First-principles data

Compound; Space group; Case; Theory; Remark; Result
monoclinic SiTeSe; C2/m; -; r2SCAN+rVV10; -; states at the Fermi level 0.35 per eV per atom
triclinic CrTi3Sb2(PO4)6; P1; -; r2SCAN+U; -; "field gradient Vzz (Cr) 0.54 ×10²¹ V/m²; field gradient's asymmetry (Cr) 0.89; quadrupole coupling size (Cr) 1.97 MHz; highest NQR line (Cr) 1.11 MHz"
delafossite PtCoO2 (01-12) grown on SiC (110) [F-43m]; -; -; r2SCAN+rVV10; this method failed a lab check: work of separation; work of separation 2.74 J/m²
orthorhombic Li5Ca7Sn11; Cmcm; -; DFT-HSE06; -; calculated band gap 0.00 eV
La18OTe35; Pm; -; DFT-r2SCAN; -; volume 32.3 Å³ per atom
Y5Co2O12; P1; -; r2SCAN+U; -; "rms displacement at 298 K (O, a) 0.070 Å; rms displacement at 298 K (O, b) 0.071 Å; rms displacement at 298 K (O, c) 0.075 Å"
tetragonal Mg2SeS; P-4m2; -; a hybrid's calculation of manganese's light (HSE06 ΔSCF on r2SCAN+U's structure, scaled to measurement); -; energy of Mn²⁺'s emission 2.205 eV
orthorhombic Li5NpN4; Immm; -; DFT-r2SCAN; -; volume 10.7 Å³ per atom
monoclinic Tl2ThTe3; P21/m; elements: metals; r2SCAN+rVV10; -; energy of the cheapest swap of two unlike atoms 0.80 eV
trigonal TlInGa2Cl8; P-3; -; r2SCAN+rVV10 shifted to the HSE06 gap; -; "refractive index at long wavelengths 1.82; electronic permittivity 3.30; refractive index at 589 nm 1.86; birefringence at long wavelengths 0.032; birefringence at 589 nm 0.036; Abbe number 26"
hexagonal W3B2C2; P63/mmc; -; DFT-r2SCAN; -; "shear modulus 291 GPa; Young's modulus 693 GPa"
monoclinic HfO2; P21/c; N on O's site next to Ti on Hf's site; PBE0; "the host may rearrange around N_O–Ti_Hf(+5); N_O(+5) may not be converged"; binding energy (positive if they attract) (N_O(+5) + Ti_Hf(0) → N_O–Ti_Hf(+5)) 1.03 eV